{"compound": "AgPbSbSe3", "space_group": "Cm", "method": "r2SCAN+rVV10", "theoretical minimum direct energy gap [eV]": 0.54}
{"compound": "La4O5Te", "space_group": "P-3m1", "method": "DFT-HSE06", "theoretical minimum direct energy gap [eV]": 1.99, "theoretical band-gap energy (incl. SOC) [eV]": 1.70, "crystal density [g/cm3]": 6.61, "energy relative to competing phases [meV per atom]": 80}
{"compound": "Li3Ag9Au4Te8", "space_group": "R3", "method": "DFT-HSE06", "theoretical minimum direct energy gap [eV]": 0.99, "theoretical band-gap energy (incl. SOC) [eV]": 0.73}
{"compound": "LiTlCl4", "space_group": "P21/c", "method": "DFT-HSE06", "theoretical minimum direct energy gap [eV]": 3.00}
{"compound": "LuGeSbO6", "space_group": "P312", "method": "DFT-HSE06", "theoretical minimum direct energy gap [eV]": 5.46}
{"compound": "BaLaBiMnO6", "space_group": "P-1", "method": "r2SCAN+U", "theoretical minimum direct energy gap [eV]": 0.49}
{"compound": "CuSiSe2Br", "space_group": "Pmn21", "method": "DFT-HSE06", "theoretical minimum direct energy gap [eV]": 0.95}
{"compound": "Tl3VO4", "space_group": "Imm2", "method": "DFT-PBEsol", "theoretical minimum direct energy gap [eV]": 2.45}
{"compound": "Li3NbS4", "space_group": "P-43m", "method": "DFT-HSE06", "theoretical minimum direct energy gap [eV]": 4.06}
{"compound": "HfSnS3", "space_group": "Pnma", "method": "DFT-HSE06", "theoretical minimum direct energy gap [eV]": 1.67}
{"compound": "Pb3MgNb2O9", "space_group": "Cmmm", "observed": "Pb3MgNb2O9 (alloy, Pm-3m): band gap = 3.41 eV (spectroscopic ellipsometry)", "method": "DFT-HSE06", "theoretical minimum direct energy gap [eV]": 3.15}
{"compound": "KIF6", "space_group": "R-3", "method": "vdW-DF3-opt2", "theoretical minimum direct energy gap [eV]": 3.98}
{"compound": "LiAuCl2", "space_group": "P6222", "method": "DFT-HSE06", "theoretical minimum direct energy gap [eV]": 3.51, "crystal density [g/cm3]": 3.64, "energy relative to competing phases [meV per atom]": 25}
{"compound": "CsEuCl3", "space_group": "Pm-3m", "observed": "CsEuCl3 (P4/mbm): optical gap = 2.91 eV (powder, diffuse reflectance)", "method": "DFT-r2SCAN", "theoretical minimum direct energy gap [eV]": 1.12}
{"compound": "MgInGaS4", "space_group": "I-4", "method": "DFT-HSE06", "theoretical minimum direct energy gap [eV]": 3.35}
{"compound": "PbCl2-type BaI2", "method": "DFT-HSE06", "theoretical minimum direct energy gap [eV]": 4.19}
{"compound": "V(OH)2", "space_group": "P-3m1", "method": "DFT-HSE06", "theoretical minimum direct energy gap [eV]": 2.87}
{"compound": "Na2ZnSiS4", "space_group": "Pc", "method": "DFT-HSE06", "theoretical minimum direct energy gap [eV]": 4.47}
{"compound": "H2SO4", "space_group": "P21/c", "method": "r2SCAN+D4", "theoretical minimum direct energy gap [eV]": 7.11}
{"compound": "ScBiPo3", "space_group": "C2/m", "method": "DFT-HSE06", "theoretical minimum direct energy gap [eV]": 0.80}
{"compound": "LuYN2", "space_group": "R-3m", "method": "DFT-HSE06", "theoretical minimum direct energy gap [eV]": 1.57}
{"compound": "ErZnF5", "space_group": "Immm", "method": "DFT-HSE06", "remark": "4f levels left out", "theoretical minimum direct energy gap [eV]": 7.04}
{"compound": "(SeO2)(Cl2)2", "space_group": "Fdd2", "method": "r2SCAN+D4", "theoretical minimum direct energy gap [eV]": 2.25}
{"compound": "PbAl2S4", "space_group": "Cccm", "method": "DFT-HSE06", "theoretical minimum direct energy gap [eV]": 3.48}